Computed values

Cu2InSb (P-6m2); PET-MAD-S 1.6 (machine-learned potential); elastic constant C44: 37.94 GPa; Poisson's ratio (Hill average): 0.358; longitudinal speed of sound in a polycrystal: 3.817 km/s; transverse speed of sound in a polycrystal: 1.796 km/s; elastic Debye temperature: 226.7 K
In2PSb (P-4m2); PET-OMAD-S (machine-learned potential); shear modulus (Hill average): 23.16 GPa; Young's modulus (Hill average): 60.37 GPa; highest zone-centre vibration of the computed cell: 285.7 cm⁻¹; energy of mixing from InP and InSb in the F-43m structure: 42.96 meV/atom; Poisson's ratio (Hill average): 0.303; longitudinal speed of sound in a polycrystal: 3.917 km/s
SrCaF4 (P4/mmm); PW91 (remark: doubtful: it includes the strain energy of another functional's geometry); energy of mixing from CaF2 and SrF2 in the Fm-3m structure: 14.56 meV/atom
AuCu2In (P3m1); PBEsol; volume: 15.7 Å³/atom
palladium(II) bromide (Pnnm), temperature: 600, doping: 21; scattering in proportion to the density of states in r2SCAN with spin-orbit coupling; Seebeck coefficient with 10²¹ electrons per cm³ at 600 K, with scattering in proportion to the density of states: -175 μV/K; Seebeck coefficient with 10²¹ holes per cm³ at 600 K, with scattering in proportion to the density of states: 48 μV/K
hexagonal diamond silicon, +2% biaxial strain in the (0001) plane; PET-OMAD-S (machine-learned potential); volume: 20.7 Å³/atom; vs experimental value: unstrained Si (Fd-3m): volume = 20.02 Å³/atom (298 K, diffraction)
zinc-blende mercury selenide (F-43m); r2SCAN (remark: doubtful); formation energy: -0.24 eV/atom; vs experimental value: formation enthalpy = -57.011 kJ/mol (α, 298 K)
Ba2ScVO6 (Fm-3m); r2SCAN; electronic permittivity: 5.86; lowest optical vibration at Γ: 27 cm⁻¹; highest vibration at Γ, with the longitudinal shift: 755 cm⁻¹; mean frequency of the polar vibrations: 27 cm⁻¹